According to r2SCAN, AgCo5S8 (F-43m) (T/K = 600) (remark: metallic, and in good metals electrons carry most of the heat; the lattice part leaves out scattering by electrons, so may be too high) has a lattice component of thermal conductivity (κl) of 6.6 W m-1 K-1, a phonon thermal conductivity of the isotopically pure crystal of 6.7 W m-1 K-1, a lattice thermal conductivity at a crystallite size of 100 nm of 3.5 W m-1 K-1, a thermal diffusivity due to phonons of 2.6 mm²/s, a CV/V of 2.54 MJ/(m³ K) and a heat-capacity-weighted anharmonic phonon linewidth as a percentage of frequency of 1.3.

According to r2SCAN+U, Ag2CrF6 (P42/mnm) has a NN Cr–F separation of 1.88 Å and a NN Ag–F separation of 2.25 Å.

At the r2SCAN level, Cu3Zn2 (Fdd2) shows a σ_abs/V for a small spherical nanoparticle in water at λ = 400–700 nm of 17 μm²/μm³ and a σ_abs/V for a small spherical nanoparticle in water at λ = 700–1350 nm of 3.3 μm²/μm³.

At the r2SCAN level, CaIrGa (Imma) shows a ρ × λ (worst axis) of 20.7 ×10⁻¹⁶ Ω m².

According to r2SCAN, Cr3Ge (Pm-3n) (remark: With all its spins parallel, the crystal lies 74 meV per spin above this order in r2SCAN, which is far less than in the model. So its spins don't follow the model, and none of these values can be relied on) has a mean Cr spin magnetic moment including the spin polarization it induces of 2.07 μ_B.

At the LDA level, Ba3TiO5 (P-43m) (remark: doubtful: it includes the strain energy of another functional's geometry) shows a heat of formation of -3.11 eV/atom.

According to HSE06, LaBO3 (Pnma) has a volume of 12.4 Å3/atom. In experiments on LaBO3 (Pnma), the volume is 12.52 Å³/atom (diffraction).

According to r2SCAN with HSE06 band edges, a cobalt substitutional on magnesium in Mg2GaPN4 (Pmn2_1) has an emission FWHM at 300 K for electron capture in charge state +1 of 0.51 eV.

At the r2SCAN level, Mg3NbO5 (P321) shows a volume of 10.5 Å3/atom.

According to r2SCAN, Sc2Cu2Zn15 (R-3m) has a heat of formation of -0.20 eV/atom.

At the r2SCAN level, Zn2GeSiP4 (I-4) shows an E_above_hull of 0.0 meV per atom, a cohesive energy (E_coh) of 3.48 eV/atom and a mass per unit volume of 3.80 g/cm³.

At the DD-RSH-CAM level, La on Ba's site in Ba4PtTi2O10 (Cmce) (site 8f at 0 0.03 0.36) (remark: further charges may be stable) shows a (1−/1+) CTL above the VBM of 3.46 eV and a (1−/1+) CTL below the CBM of 1.70 eV.

According to r2SCAN, Al2BiPTe4 (P2/m) has a lowest optical phonon frequency at Γ (imaginary shown as negative) of -172.0 cm⁻¹.

According to r2SCAN with HSE06 band edges, TiPt3 on Ga2AsP(001) (remark: this method failed its lab check) has a barrier height ΦBn of 1.28 eV and a barrier height ΦBp of 0.53 eV.

At the r2SCAN with the coupling to phonons level, La2Pt (R-3m) shows an electronic specific heat coefficient γ calculated with r2SCAN of 14.24 mJ/(mol K²).

At the r2SCAN level, WPd4 (I4/m) shows a lowest optical phonon frequency at Γ (imaginary shown as negative) of 121.1 cm⁻¹.

According to r2SCAN, CaAg4In2 (R-3m) has a heat of formation of -0.16 eV/atom.

At the r2SCAN + spin-orbit coupling level, negative charge carriers (e⁻) in ErWC2 (Pnma) (remark: The undoped crystal's own electrons and holes change the coefficient by 10 μV/K or more up to 10²¹ per cm³ at 300 K, up to 10²¹ at 600 K and up to 10²¹ at 900 K, and the second set's often at heavier doping and lower temperature too. Those values hang on the overlap, and on giving electrons and holes the same relaxation time. r2SCAN can close a real gap) shows a Seebeck coefficient at 600 K and a carrier concentration of 1e+18 cm⁻³ of -3 μV K⁻¹, a Seebeck coefficient at 600 K and a carrier concentration of 1e+19 cm⁻³ of -3 μV K⁻¹, a Seebeck coefficient at 600 K and a carrier concentration of 1e+20 cm⁻³ of -3 μV K⁻¹ and a Seebeck coefficient at 600 K and a carrier concentration of 1e+21 cm⁻³ of -1 μV K⁻¹.

At the r2SCAN level, La8MgN5 (C2/m) shows a mass per unit volume of 6.07 g/cm³.

At the r2SCAN level, a (100)-oriented surface of BaAg (Pnma) (terminated by Ag over Ba) shows an Ag surface-atom displacement along the outward normal, referenced to the slab center of -0.38 Å.

According to r2SCAN, TiRhAl2 (P-6m2) (on the lattice of TiAgAl2) has a lowest optical phonon frequency at Γ (imaginary shown as negative) of 111.3 cm⁻¹.

At the r2SCAN with HSE06 band edges level, the palladium self-interstitial in Li2PdO2 (Immm) shows a (1−/0) CTL above the VBM of 2.33 eV and a (1−/0) CTL below the CBM of 0.87 eV.

At the r2SCAN+rVV10 level, amorphous La92Hf8 oxynitride with 8% N (remark: a learned potential made the glass) shows an average Hf Born effective charge Z* of 4.59 e, an average La Born effective charge Z* of 4.05 e, an average N Born effective charge Z* of -3.33 e and an average O Born effective charge Z* of -2.71 e.

According to PBEsol, a neutral Cd vacancy in CdHgSe2 (I-42d) (32-atom cell) has a calculated electronic gap between occupied and empty levels of 0.000 eV.